DFT results

| Compound | Space group | System | experiment | Functional | Remark | Result |
|---|---|---|---|---|---|---|
| TaP2O7 | P2_1, monoclinic | - | - | DFT-r2SCAN | - | single-crystal elastic constant C44 76.8 GPa; single-crystal elastic constant C55 29.0 GPa; single-crystal elastic constant C66 68.2 GPa; single-crystal elastic constant C15 -29.9 GPa; single-crystal elastic constant C25 -37.7 GPa; single-crystal elastic constant C35 -24.0 GPa |
| P6_3/mmc C(0001)/P6_3/mmc WS2(0001) | - | - | - | r2SCAN+rVV10 | this method failed a lab check: work of separation | interface separation energy 0.37 J m⁻² |
| Pt3Mo | I4/mmm, tetragonal | - | - | PBEsol+DMFT | - | largest long-lived d-shell local moment in the paramagnetic state 0.265 μB; largest equal-time local magnetic moment of any d shell 1.830 μB; quasiparticle mass enhancement factor m*/m_b 1.151 |
| Cu2Lu | Imma, orthorhombic | - | - | DFT-r2SCAN | - | abs(C_Q) for Cu 19.5 MHz; highest-frequency Cu NQR line 9.89 MHz |
| GaTl2F5 | Cmcm, orthorhombic | - | - | DFT-r2SCAN | - | electron occupation of the 6s subshell per thallium atom 1.9; DOS-weighted average of E − E_VBM over occupied Tl 6s states -1.76 eV; electron occupation of the 6p subshell per thallium atom 0.4; DOS-weighted average of E − E_VBM over occupied Tl 6p states -2.75 eV; electron occupation of the 4s subshell per gallium atom 0.4; DOS-weighted average of E − E_VBM over occupied Ga 4s states -6.08 eV |
| Mn2Ti3 | P4/mmm, tetragonal | - | - | DFT-r2SCAN | - | bare Drude plasma energy 4.28 eV; smallest principal Drude plasma energy ħω_p 2.47 eV; energy of the lowest plasmon mode 9.74 eV; solar absorptivity of the opaque material 43 %; luminous transmittance T_lum for a 10 nm thin film 26 %; spectral width of the hyperbolic regime 0.00 eV |
| Y3PdSi3 | C2/m | - | - | DFT-r2SCAN | - | DOS at E_F 0.45 per eV per atom |
| CoSbAsO6 | P-31c, trigonal | - | - | r2SCAN+U | - | energy separation to the next valence band of the same spin 0.00 eV |
| UOTe | P4/nmm | - | - | DFT-r2SCAN | - | ε_2 at 0.5 eV excluding the intraband (Drude) term 13; ε_2 at 0.75 eV excluding the intraband (Drude) term 8.7; ε_2 at 1 eV excluding the intraband (Drude) term 7.7; ε_2 at 1.25 eV excluding the intraband (Drude) term 8.4; ε_2 at 1.5 eV excluding the intraband (Drude) term 7.5; ε_2 at 2 eV excluding the intraband (Drude) term 9.7 |
| ScAlN2 | R-3m | at 10 GPa | - | DFT-PBEsol | - | frequency of the lowest Γ-point optical mode (negative values denote imaginary frequencies) 239.6 1/cm; Tr(κ_L)/3 at room temperature 40.05 W m⁻¹ K⁻¹; lattice thermal conductivity perpendicular to the c axis at room temperature 40.51 W m⁻¹ K⁻¹; phonon thermal conductivity along the c-axis at room temperature 39.12 W m⁻¹ K⁻¹; orientation-averaged phonon thermal conductivity at room temperature for isotopically pure material 40.06 W m⁻¹ K⁻¹ |
| MnP3O9 | P-1 | - | - | r2SCAN+U | - | m*_DOS (electrons) 12 mₑ; 300 K effective density of conduction-band states N_C 1e+21 per cm³; ΔE to next CB (same spin) 0.01 eV; hole effective mass 50 mₑ; hole density-of-states effective mass 13 mₑ; effective density of states in the valence band at room temperature 1.2e+21 per cm³ |
| SnLa2S5 | Pbam, orthorhombic | - | - | DFT-HSE06 | - | computed energy band gap 0.58 eV |
| C14H16N2O4 | Pc, monoclinic | - | - | r2SCAN+rVV10 | - | electron effective mass along the a axis 2.2 mₑ; conduction-band effective mass along b 13 mₑ |
| PdPtGe | P63mc | -1.2% biaxial strain in the (0001) plane | - | MACE-MPA-0 (machine-learned potential) | - | mean atomic volume 16.1 Å³/atom |
| Rb2PtCl6 | Fm-3m | - | refractive index 1.817 (powder, at 589 nm, grain immersion in white light) | r2SCAN and r2SCAN+rVV10 | - | high-frequency relative permittivity 3.26; ε_0 − ε_∞ 2.08; refraction index 1.81; birefringence Δn 0.000; reflectivity below the band gap 0.082; high-frequency polarizability α_∞ 24.3 Å³ per formula unit |
| AlIn4N2As3 | R3m, rhombohedral | (11-20) slab, 5.9 Å film | - | BLYP | doubtful: it includes the strain energy of another functional's geometry | E_surf 0.32 J m⁻² |